Computed values

## FeAgZn intermetallic (P4/nmm, No. 129)
r²SCAN results
plasma frequency: 5.42 eV
rms Fermi velocity: 6.07 ×10⁵ m/s
resistivity times mean free path: 12.2 ×10⁻¹⁶ Ω m²
lowest plasma frequency: 2.77 eV
highest plasma frequency: 6.34 eV
resistivity times mean free path along best axis: 9.13 ×10⁻¹⁶ Ω m²

## SrAg5Ga2 (Immm)
r²SCAN results
plasma frequency: 5.39 eV
rms Fermi velocity: 7.58 ×10⁵ m/s
resistivity times mean free path: 13.8 ×10⁻¹⁶ Ω m²
lowest plasma frequency: 4.44 eV
highest plasma frequency: 5.86 eV
resistivity times mean free path along best axis: 11.7 ×10⁻¹⁶ Ω m²

## PbEuBr₄ (lead europium bromide) (R-3m, No. 166)
r2SCAN+rVV10 results
plasma frequency: 0.29 eV
rms Fermi velocity: 1.28 ×10⁵ m/s
lowest plasma frequency: 0.06 eV
highest plasma frequency: 0.36 eV
resistivity times mean free path along best axis: 750 ×10⁻¹⁶ Ω m²
spin polarisation of current: -5 %

## Co₂FeGe (cobalt iron germanide) (P4/mmm, No. 123)
r²SCAN results
plasma frequency: 5.23 eV
rms Fermi velocity: 7.19 ×10⁵ m/s
resistivity times mean free path: 14.7 ×10⁻¹⁶ Ω m²
lowest plasma frequency: 5.19 eV
highest plasma frequency: 5.30 eV
resistivity times mean free path along best axis: 13.3 ×10⁻¹⁶ Ω m²

## CaSc₅ intermetallic (Cm, No. 8)
r²SCAN results
plasma frequency: 1.34 eV
rms Fermi velocity: 1.56 ×10⁵ m/s
resistivity times mean free path: 46.3 ×10⁻¹⁶ Ω m²
lowest plasma frequency: 0.69 eV
highest plasma frequency: 1.95 eV
resistivity times mean free path along best axis: 22.9 ×10⁻¹⁶ Ω m²

## MnNi₂Pd₈ intermetallic (C2/m, No. 12)
r²SCAN results
plasma frequency: 4.37 eV
rms Fermi velocity: 3.65 ×10⁵ m/s
resistivity times mean free path: 14.0 ×10⁻¹⁶ Ω m²
lowest plasma frequency: 4.14 eV
highest plasma frequency: 4.70 eV
resistivity times mean free path along best axis: 13.4 ×10⁻¹⁶ Ω m²

## Sc₂AlB₆ (scandium aluminum boride) (P6/mmm, No. 191)
r²SCAN results
plasma frequency: 4.55 eV
rms Fermi velocity: 5.74 ×10⁵ m/s
resistivity times mean free path: 15.1 ×10⁻¹⁶ Ω m²
lowest plasma frequency: 3.82 eV
highest plasma frequency: 5.73 eV
resistivity times mean free path along best axis: 9.46 ×10⁻¹⁶ Ω m²

## Ca₂Ni₄ZnP₃ (calcium nickel zinc phosphide) (P-4m2, No. 115)
r²SCAN results
plasma frequency: 4.13 eV
rms Fermi velocity: 4.18 ×10⁵ m/s
resistivity times mean free path: 12.8 ×10⁻¹⁶ Ω m²
lowest plasma frequency: 3.40 eV
highest plasma frequency: 4.45 eV
resistivity times mean free path along best axis: 10.9 ×10⁻¹⁶ Ω m²

## SrSiH (R-3m, No. 166)
r²SCAN results
plasma frequency: 2.05 eV
rms Fermi velocity: 4.38 ×10⁵ m/s
resistivity times mean free path: 53.2 ×10⁻¹⁶ Ω m²
lowest plasma frequency: 0.74 eV
highest plasma frequency: 2.45 eV
resistivity times mean free path along best axis: 37.3 ×10⁻¹⁶ Ω m²

## Y2CoRhGa (Imm2)
r²SCAN results
plasma frequency: 3.42 eV
rms Fermi velocity: 3.96 ×10⁵ m/s
resistivity times mean free path: 18.8 ×10⁻¹⁶ Ω m²
lowest plasma frequency: 2.69 eV
highest plasma frequency: 4.31 eV
resistivity times mean free path along best axis: 13.8 ×10⁻¹⁶ Ω m²

## La6Ir3Pt (P21/m)
r²SCAN results
plasma frequency: 2.01 eV
rms Fermi velocity: 2.69 ×10⁵ m/s
resistivity times mean free path: 35.3 ×10⁻¹⁶ Ω m²
lowest plasma frequency: 1.92 eV
highest plasma frequency: 2.10 eV
resistivity times mean free path along best axis: 33.5 ×10⁻¹⁶ Ω m²

## Ni2ZnAs (P21/c)
r²SCAN results
plasma frequency: 3.00 eV
rms Fermi velocity: 3.34 ×10⁵ m/s
resistivity times mean free path: 19.9 ×10⁻¹⁶ Ω m²
lowest plasma frequency: 2.69 eV
highest plasma frequency: 3.21 eV
resistivity times mean free path along best axis: 17.4 ×10⁻¹⁶ Ω m²

## YCu₄Au₈ intermetallic (I4/mmm, No. 139)
r²SCAN results
plasma frequency: 5.03 eV
rms Fermi velocity: 7.49 ×10⁵ m/s
resistivity times mean free path: 15.5 ×10⁻¹⁶ Ω m²
lowest plasma frequency: 4.48 eV
highest plasma frequency: 5.28 eV
resistivity times mean free path along best axis: 14.6 ×10⁻¹⁶ Ω m²

## Cs₃CeCu₂Br₉ (cesium cerium copper bromide) (P-3m1, No. 164)
r2SCAN+rVV10 results
plasma frequency: 0.64 eV
rms Fermi velocity: 0.74 ×10⁵ m/s
resistivity times mean free path: 146 ×10⁻¹⁶ Ω m²
lowest plasma frequency: 0.48 eV
highest plasma frequency: 0.71 eV
resistivity times mean free path along best axis: 132 ×10⁻¹⁶ Ω m²

## Ta2MnCo9 (P4/mmm)
r²SCAN results
plasma frequency: 3.21 eV
rms Fermi velocity: 2.52 ×10⁵ m/s
resistivity times mean free path: 15.3 ×10⁻¹⁶ Ω m²
lowest plasma frequency: 2.72 eV
highest plasma frequency: 3.42 eV
resistivity times mean free path along best axis: 13.1 ×10⁻¹⁶ Ω m²

## body-centered cubic Pd
r²SCAN results
plasma frequency: 8.29 eV
rms Fermi velocity: 5.69 ×10⁵ m/s
resistivity times mean free path: 4.56 ×10⁻¹⁶ Ω m²
experiment: Pd (Fm-3m): plasma energy 5.46 eV (Drude fit by eye to infrared optical constants)

## Hf₃Mn₂In₃ intermetallic (P-62m, No. 189)
r²SCAN results
plasma frequency: 3.35 eV
rms Fermi velocity: 3.95 ×10⁵ m/s
resistivity times mean free path: 19.5 ×10⁻¹⁶ Ω m²
lowest plasma frequency: 2.26 eV
highest plasma frequency: 4.85 eV
resistivity times mean free path along best axis: 10.2 ×10⁻¹⁶ Ω m²

## Sr₂Au₄ZnGa₃ intermetallic (P-4m2, No. 115)
r²SCAN results
plasma frequency: 4.93 eV
rms Fermi velocity: 6.57 ×10⁵ m/s
resistivity times mean free path: 14.1 ×10⁻¹⁶ Ω m²
lowest plasma frequency: 4.28 eV
highest plasma frequency: 5.23 eV
resistivity times mean free path along best axis: 12.1 ×10⁻¹⁶ Ω m²

## WCrRh₆ intermetallic (P-6m2, No. 187)
r²SCAN results
plasma frequency: 4.07 eV
rms Fermi velocity: 3.26 ×10⁵ m/s
resistivity times mean free path: 10.5 ×10⁻¹⁶ Ω m²
lowest plasma frequency: 3.58 eV
highest plasma frequency: 4.30 eV
resistivity times mean free path along best axis: 9.79 ×10⁻¹⁶ Ω m²

## La4AsTe3 (Cmmm)
r2SCAN+rVV10 results
plasma frequency: 3.12 eV
rms Fermi velocity: 4.87 ×10⁵ m/s
resistivity times mean free path: 26.2 ×10⁻¹⁶ Ω m²
lowest plasma frequency: 3.02 eV
highest plasma frequency: 3.18 eV
resistivity times mean free path along best axis: 25.3 ×10⁻¹⁶ Ω m²

## Hf₅Ru₄Au intermetallic (P4/mmm, No. 123)
r²SCAN results
plasma frequency: 3.86 eV
rms Fermi velocity: 5.69 ×10⁵ m/s
resistivity times mean free path: 19.8 ×10⁻¹⁶ Ω m²
lowest plasma frequency: 2.98 eV
highest plasma frequency: 4.23 eV
resistivity times mean free path along best axis: 17.0 ×10⁻¹⁶ Ω m²

## Hf₂NiRh₅ intermetallic (Pbam, No. 55)
r²SCAN results
plasma frequency: 4.59 eV
rms Fermi velocity: 4.09 ×10⁵ m/s
resistivity times mean free path: 10.3 ×10⁻¹⁶ Ω m²
lowest plasma frequency: 4.30 eV
highest plasma frequency: 5.00 eV
resistivity times mean free path along best axis: 9.10 ×10⁻¹⁶ Ω m²

## BaAu₂BiSb (barium gold bismuth antimonide) (P4/nmm, No. 129)
r2SCAN+rVV10 results
plasma frequency: 4.18 eV
rms Fermi velocity: 6.92 ×10⁵ m/s
resistivity times mean free path: 21.1 ×10⁻¹⁶ Ω m²
lowest plasma frequency: 2.40 eV
highest plasma frequency: 4.83 eV
resistivity times mean free path along best axis: 16.2 ×10⁻¹⁶ Ω m²

## Y₅Pt₂O₁₂ (yttrium platinum oxide) (C2/m, No. 12)
r²SCAN results
plasma frequency: 0.80 eV
rms Fermi velocity: 1.07 ×10⁵ m/s
resistivity times mean free path: 86.4 ×10⁻¹⁶ Ω m²
lowest plasma frequency: 0.35 eV
highest plasma frequency: 1.08 eV
resistivity times mean free path along best axis: 52.4 ×10⁻¹⁶ Ω m²

## Sr2MgNi3Sn4 (P-4m2)
r²SCAN results
plasma frequency: 4.28 eV
rms Fermi velocity: 5.58 ×10⁵ m/s
resistivity times mean free path: 15.4 ×10⁻¹⁶ Ω m²
lowest plasma frequency: 3.29 eV
highest plasma frequency: 4.70 eV
resistivity times mean free path along best axis: 12.9 ×10⁻¹⁶ Ω m²

## Ca₃Au₃In intermetallic (C2/m, No. 12)
r²SCAN results
plasma frequency: 3.48 eV
rms Fermi velocity: 4.88 ×10⁵ m/s
resistivity times mean free path: 21.9 ×10⁻¹⁶ Ω m²
lowest plasma frequency: 2.63 eV
highest plasma frequency: 4.01 eV
resistivity times mean free path along best axis: 16.0 ×10⁻¹⁶ Ω m²

## Y₂ScHfP₄ (yttrium scandium hafnium phosphide) (P2/m, No. 10)
r²SCAN results
plasma frequency: 4.25 eV
rms Fermi velocity: 8.38 ×10⁵ m/s
resistivity times mean free path: 23.0 ×10⁻¹⁶ Ω m²
lowest plasma frequency: 4.19 eV
highest plasma frequency: 4.31 eV
resistivity times mean free path along best axis: 22.6 ×10⁻¹⁶ Ω m²

## TiCu₂Zn₂ intermetallic (Immm, No. 71)
r²SCAN results
plasma frequency: 3.97 eV
rms Fermi velocity: 4.26 ×10⁵ m/s
resistivity times mean free path: 14.4 ×10⁻¹⁶ Ω m²
lowest plasma frequency: 2.81 eV
highest plasma frequency: 5.02 eV
resistivity times mean free path along best axis: 9.95 ×10⁻¹⁶ Ω m²

## HfRhAu intermetallic (I4mm, No. 107)
r²SCAN results
plasma frequency: 3.28 eV
rms Fermi velocity: 3.15 ×10⁵ m/s
resistivity times mean free path: 15.9 ×10⁻¹⁶ Ω m²
lowest plasma frequency: 2.62 eV
highest plasma frequency: 3.57 eV
resistivity times mean free path along best axis: 13.9 ×10⁻¹⁶ Ω m²

## Ba3ScTi2O8 (P-3m1)
r2SCAN+U results
plasma frequency: 1.26 eV
rms Fermi velocity: 2.03 ×10⁵ m/s
resistivity times mean free path: 65.8 ×10⁻¹⁶ Ω m²
lowest plasma frequency: 0.82 eV
highest plasma frequency: 1.44 eV
resistivity times mean free path along best axis: 50.4 ×10⁻¹⁶ Ω m²

## La₄Pd₂Ag₅ intermetallic (P2/m, No. 10)
r²SCAN results
plasma frequency: 2.96 eV
rms Fermi velocity: 3.52 ×10⁵ m/s
resistivity times mean free path: 21.1 ×10⁻¹⁶ Ω m²
lowest plasma frequency: 2.66 eV
highest plasma frequency: 3.17 eV
resistivity times mean free path along best axis: 17.8 ×10⁻¹⁶ Ω m²

## Sr₂Cu₂Ga intermetallic (C2/c, No. 15)
r²SCAN results
plasma frequency: 2.87 eV
rms Fermi velocity: 3.68 ×10⁵ m/s
resistivity times mean free path: 24.2 ×10⁻¹⁶ Ω m²
lowest plasma frequency: 2.27 eV
highest plasma frequency: 3.70 eV
resistivity times mean free path along best axis: 15.4 ×10⁻¹⁶ Ω m²